Task: estimate the r2SCAN meta-GGA result for Li2NiCoO4 (Imma).
Answer: cell volume per atom 8 Å³ per atom

Q: What does r2SCAN+rVV10 give for tetragonal Na2BaCaAs2 (P4/nmm)?
A: The cell volume per atom is 27 Å³ per atom.

Q: What does r2SCAN meta-GGA give for La2C2I (C2/c)?
A: The cell volume per atom is 24 Å³ per atom.

Q: What does r2SCAN+rVV10 give for monoclinic Sr2ZnO2I2 (C2/m)?
A: The cell volume per atom is 24 Å³ per atom.

Task: estimate the DFT (PBEsol) result for rock-salt BaTe (Fm-3m).
Answer: cell volume per atom 42 Å³ per atom
In experiments on it, the volume is 42.62 Å³/atom (diffraction).

Q: What does DFT (PBE) give for trigonal Mn2TeO6 (P-31m)?
A: The cell volume per atom is 11 Å³ per atom.

Task: estimate the MACE-MPA-0 (machine-learned potential) result for HfZr2NbO8 (Pmm2).
Answer: cell volume per atom 11 Å³ per atom

Task: estimate the HSE06 hybrid DFT result for chalcopyrite BeCN2.
Answer: cell volume per atom 6 Å³ per atom

Q: What does HSE06 hybrid DFT give for cubic RbFePdF6 (F-43m)?
A: The cell volume per atom is 16 Å³ per atom.

Q: What does r2SCAN meta-GGA give for orthorhombic GaCr2TaO8 (Cmmm)?
A: The cell volume per atom is 10 Å³ per atom.

Task: estimate the r2SCAN meta-GGA result for kagome CoSn.
Answer: cell volume per atom 17 Å³ per atom

Task: estimate the r2SCAN meta-GGA result for trigonal LiLuMgN2 (P3m1).
Answer: cell volume per atom 11 Å³ per atom